According to DFT (r2SCAN), SrSnTa2O7 [I-4m2] has an energy above the hull (EAH) of 126 meV per atom, an atomisation energy per atom of 6.54 eV per atom, a mass per unit volume of 6.91 g/cm³ and a SOC-corrected formation energy of -2.820 eV per atom. According to r2SCAN+U, KFe2Mo2O10H3 [C2/m, monoclinic] has a per-atom electron population of the occupied O(2p) states of 4.9, an occupied O 2p band centre relative to the VBM of -4.24 eV, a per-atom electron population of the occupied H(1s) states of 0.3 and an occupied H 1s band centre relative to the VBM of -7.89 eV. According to mBJ, Ba2LuAgO4 [P4/mmm, tetragonal] has an electron effective mass of 1.31 m0. At the DFT (r2SCAN) level, KNaHfF6 [P-31c, trigonal] shows a Na quadrupolar coupling constant C_Q (absolute value) of 1.10 MHz, a highest-frequency Na NQR line of 0.549 MHz, a V_zz(Hf) of 7.54 ×10²¹ V/m², an electric field gradient asymmetry η at the hafnium nucleus of 0.00, a Hf quadrupolar coupling constant C_Q (absolute value) of 614 MHz and a highest-frequency Hf NQR line of 132 MHz. At the DFT (r2SCAN) level, PtSn5 [I4/mcm] shows a DOS(E_F) (with SOC) of 0.50 per eV per atom. According to r2SCAN+rVV10, Pd(O2)F2 [P-1, triclinic] has an incompressibility of 38 GPa. At the r2SCAN+U+rVV10 level, Ag2FeI4 [I-42m, tetragonal] shows a size of the spin moment per iron atom with spin-orbit interaction included of 3.59 Bohr magnetons. According to DFT (r2SCAN), CaYIrO6 [P-31c, trigonal] has a size of the spin moment per iridium atom with spin-orbit interaction included of 0.71 Bohr magnetons and a total spin moment M_spin with spin–orbit coupling (SOC) of 1.83 μB per formula unit. At the r2SCAN+rVV10 level, NH4SmHP3O10 [P-1, triclinic] shows a bulk/shear modulus ratio of 1.71, a longitudinal elastic wave velocity (v_l) of 5.04 km/s, a transverse sound velocity of 2.89 km/s, a mean sound velocity v_m of 3.21 km/s, a Debye temperature of 437 K and a κ_ph,min of 1.3 W/m·K. At the r2SCAN+rVV10 level, CaPTe3 [P21/c] shows a hole effective mass m_h* at 15° from the (001) normal of 0.53 m0, an effective hole mass parallel to b of 2.1 m0 and a hole mass 15° off the a-axis of 2.7 m0. According to DFT (r2SCAN), MgPb3S3Se [Cm, monoclinic] has a computed minimum direct band gap of 1.561 eV. According to DFT (r2SCAN), NiRuGa2 [P4/mmm, tetragonal] has an elastic modulus c11 of 331 GPa, an elastic modulus c12 of 108 GPa, an elastic modulus c13 of 164 GPa, an elastic modulus c33 of 290 GPa, an elastic modulus c44 of 111 GPa and an elastic modulus c66 of 68.8 GPa. According to DFT (r2SCAN), Y3Fe2Si4 [C2/m] has a per-atom electron population of the occupied Y(4d) states of 2.2, an occupied Y 4d band centre relative to E_F of -2.61 eV, a per-atom electron population of the occupied Fe(3d) states of 6.9, an occupied Fe 3d band centre relative to E_F of -2.32 eV, a per-atom electron population of the occupied Si(3p) states of 3.0 and an occupied Si 3p band centre relative to E_F of -3.08 eV. At the DFT (r2SCAN) level, Ta4Ga2CN [P-3m1, trigonal] shows an unscreened Drude plasma energy of 4.14 eV, a minimum unscreened ħω_p over polarizations of 1.95 eV, a position of the lowest plasmon resonance of 20.98 eV, a fraction of incident sunlight absorbed by an opaque specimen of 46 %, a VLT (10 nm film) of 20 % and a width of the photon-energy range with hyperbolic dispersion of 0.00 eV. According to DFT (r2SCAN), PdAuS2 [R-3m] has a density of electronic states at ε_F of 0.56 per eV per atom. At the r2SCAN + SOC level, holes in Ag2ZnSiS4 [Pmn21] shows a thermoelectric power at 900 K and a carrier density of 1e+18 cm⁻³ of 719 uV/K, a thermoelectric power at 900 K and a carrier density of 1e+19 cm⁻³ of 521 uV/K, a thermoelectric power at 900 K and a carrier density of 1e+20 cm⁻³ of 325 uV/K and a thermoelectric power at 900 K and a carrier density of 1e+21 cm⁻³ of 142 uV/K. At the DFT (r2SCAN) level, the (10-12) surface plane of SrMg2P2 [P-3m1, trigonal] (terminated by a half-occupied layer of Sr over Mg) shows an outward displacement of the outermost Sr atoms relative to the slab centre of -0.13 Å. At the DFT-PBEsol level, the (010) surface plane of Ba6PN2 [C2/m, monoclinic] (slab thickness = 4.1 Å) shows a density of electronic states g(E) within roughly 0.2 eV on either side of the Fermi level of 0.535 states/eV per atom. At the DFT (r2SCAN) level, the Mössbauer signal from 121Sb nuclei in LaCoSb3 [Pbcm, orthorhombic] shows an average isomer shift relative to InSb of -0.24 mm/s. According to DFT (r2SCAN), TaRhPt4 [C2/m, monoclinic] has an unscreened Drude plasma energy of 4.61 eV, a minimum unscreened ħω_p over polarizations of 4.44 eV, a Q_LSP (−ε′/ε″) at 633 nm of 0.12, a fraction of incident sunlight absorbed by an opaque specimen of 34 %, a VLT (10 nm film) of 16 % and a width of the photon-energy range with hyperbolic dispersion of 0.00 eV. According to DFT (r2SCAN), Sc3Rh2IrSn3 [P-62m, hexagonal] has a V_zz(Sc) of 0.74 ×10²¹ V/m², an electric field gradient asymmetry η at the scandium nucleus of 0.49, a Sc quadrupolar coupling constant C_Q (absolute value) of 3.94 MHz, a highest-frequency Sc NQR line of 0.824 MHz, a V_zz(Rh) of 15.9 ×10²¹ V/m² and an electric field gradient asymmetry η at the rhodium nucleus of 0.00. At the DFT (r2SCAN) level, CuSbTe [Pbcn, orthorhombic] shows an incompressibility of 51 GPa. At the revPBE+D3 level, O'3-NaNiO2 [C2/m, monoclinic] shows an incompressibility of 118 GPa. When it is measured, the bulk modulus is 119.6 GPa (monoclinic Jahn-Teller distorted layered, 290 K, high-pressure neutron powder diffraction). At the r2SCAN+rVV10 level, C8H18Cu3N12O6S2 [P-1, triclinic] shows a formation energy per atom of -0.15 eV per atom. According to r2SCAN and r2SCAN+rVV10, Na4P2Se6 [Cmce, orthorhombic] (remark: has imaginary modes) has a static dielectric constant ε_0 of 8.0. According to DFT (r2SCAN), Au7Al3 [P6_3mc, hexagonal] has a V_zz(Al) of 0.55 ×10²¹ V/m², an electric field gradient asymmetry η at the aluminum nucleus of 0.39, an Al quadrupolar coupling constant C_Q (absolute value) of 1.95 MHz and a highest-frequency Al NQR line of 0.568 MHz. At the DFT (r2SCAN) level, CdB2GeO6 [R-3, rhombohedral] shows a lowest zone-centre optic mode frequency (negative when imaginary) of 142.1 cm-1, an ε_∞ (isotropic average) of 3.410, a static refractive index n(0) averaged over directions of 1.847 and a birefringence n_∥ − n_⊥ relative to the optic axis of -0.113. At the hybrid DFT (HSE06) level, ZrTa2Mo [P4/mmm, tetragonal] shows an incompressibility of 164 GPa. At the r2SCAN+rVV10 level, LiPbPuBr6 [P-31c, trigonal] shows an electron density-of-states effective mass of 10 m0, an effective conduction band density of states (300 K) of 7.9e+20 cm⁻³, a gap to the next-higher conduction band in the same spin channel of 0.00 eV, an energy of the opposite-spin conduction band minimum above the CBM of 1.55 eV, a hole DOS mass m_dh of 23 m0 and an effective density of states in the valence band at 300 K of 2.8e+21 cm⁻³. According to r2SCAN with HSE06 band edges, N on S's site in BiRhS [P213] (in the growth that favours it most) has an E_f(q = +1, E_F = E_VBM) of 3.18 eV, an E_f(q = 0, E_F = E_VBM) of 3.58 eV and an E_f(q = -1, E_F = E_VBM) of 4.05 eV. According to DFT-PBEsol, MgGa2Se3Te [P1] (+0.75% uniaxial strain along [010]) has a volume per atom of 26.7 Å^3/atom. At the r2SCAN+SOC level, YbRh6P4 [P3, trigonal] shows a density of electronic states g(E) within roughly 0.4 eV on either side of the Fermi level of 1.290 states/eV per atom.